First-principles data

Q: What does HSE06 give for hexagonal AgSrSb [P-6m2] (on the lattice of BaAgSb)?
A: The computed minimum direct band gap is 0.522 eV.

Q: What does LAK give for monoclinic PbAl2O4 (lead aluminate) [P2_1/m]?
A: The computed minimum direct band gap is 3.333 eV.

Task: estimate the LDA result for cubic VNaN2 [Fd-3m].
Answer: computed minimum direct band gap 0.465 eV

Q: What does GAM give for Mg2PAs3 [Cmc21]?
A: The computed minimum direct band gap is 0.958 eV.

Q: What does HISS give for tetragonal SnPb3Se3Te (110) [P4mm] (12.6 Å film)?
A: The computed minimum direct band gap is 0.876 eV.

Q: What does HSE06+D3 give for triclinic WSBr4 (tungsten sulfide tetrabromide) [P-1] (at 0.5 GPa)?
A: The computed minimum direct band gap is 2.318 eV.

Q: What does HSE06+D3 give for rhombohedral H6SeSBr2 [R3m] (+0.5% biaxial strain in the (0001) plane)?
A: The computed minimum direct band gap is 5.540 eV.

Task: estimate the r²SCAN result for rhombohedral Pb2AgLiI6 [R3] (at 8 GPa).
Answer: computed minimum direct band gap 2.827 eV

Task: estimate the HSE06+D3(BJ) result for trigonal AlGa7Te2Se6 [P3m1] (+2% uniaxial strain along [1-100]).
Answer: computed minimum direct band gap 1.419 eV

Q: What does r²SCAN+rVV10 give for rhombohedral ScBiSeTe2 [R-3m]?
A: The computed minimum direct band gap is 1.021 eV.

Q: What does r²SCAN+SOC give for rhombohedral HgCaCl2 [R-3m] (+1.12% shear strain between [0001] and [11-20])?
A: The computed minimum direct band gap is 3.566 eV.

Task: estimate the GGA-PBEsol result for orthorhombic HgMg2STe2 [Imm2].
Answer: computed minimum direct band gap 0.954 eV

Q: What does LC-ωPBE give for MgTe [F-43m] (+1.2% uniaxial strain along [110])?
A: The computed minimum direct band gap is 7.809 eV.
Experiment gives unstrained MgTe (F-43m) a band gap of 3.6 eV.

Q: What does HISS+SOC give for orthorhombic TiO2 (titania) [Pnma]?
A: The computed minimum direct band gap is 4.822 eV.
Experimentally, TiO2 (anatase, I41/amd) has a smallest direct gap of 3.5 eV.

Q: What does HSE06+D3 give for trigonal GaHgTeI [P3m1]?
A: The computed minimum direct band gap is 1.555 eV and the hole eff. mass (directional harmonic avg.) is 0.358 mₑ.

Task: estimate the HSE06+D3 result for monoclinic Zr2Se3Te [C2/m] (+1.5% uniaxial strain along [010]).
Answer: computed minimum direct band gap 0.740 eV, energy relative to the unstrained structure 2.325 meV atom⁻¹ and stress along the uniaxial loading direction (positive for tension) 1.456 GPa

Task: estimate the HSE12s result for rhombohedral ZrBi2SrO6 [R3] (at 8 GPa).
Answer: computed minimum direct band gap 4.261 eV

Q: What does AM05 give for tetragonal HfCdN2 [I-42d] (on the lattice of ZnHfN2)?
A: The computed minimum direct band gap is 2.466 eV.

Q: What does LDA give for orthorhombic KRbS [Pnma]?
A: The computed minimum direct band gap is 2.328 eV.

Task: estimate the GLLB-SC result for trigonal PtSnTi2S8 [P3m1].
Answer: computed minimum direct band gap 1.022 eV

Task: estimate the MN12-SX result for rhombohedral Mg2SSe [R-3m] (-1% biaxial strain in the (0001) plane).
Answer: computed minimum direct band gap 4.192 eV

Q: What does r²SCAN+D4 give for triclinic C6H8B2O4 [P-1] (+2.4% biaxial strain in the (010) plane)?
A: The computed minimum direct band gap is 3.773 eV.

Q: What does B3LYP+SOC give for trigonal ZnCd5Te6 [P3m1]?
A: The computed minimum direct band gap is 1.455 eV.

Q: What does evGW0@r²SCAN give for scheelite-type scandium orthovanadate (+0.75% biaxial strain in the (001) plane)?
A: The computed minimum direct band gap is 4.549 eV.
Measurements on unstrained ScVO4 (I41/amd) find an optical gap of 3.49 eV (77 K, lowest band of the luminescence excitation spectrum).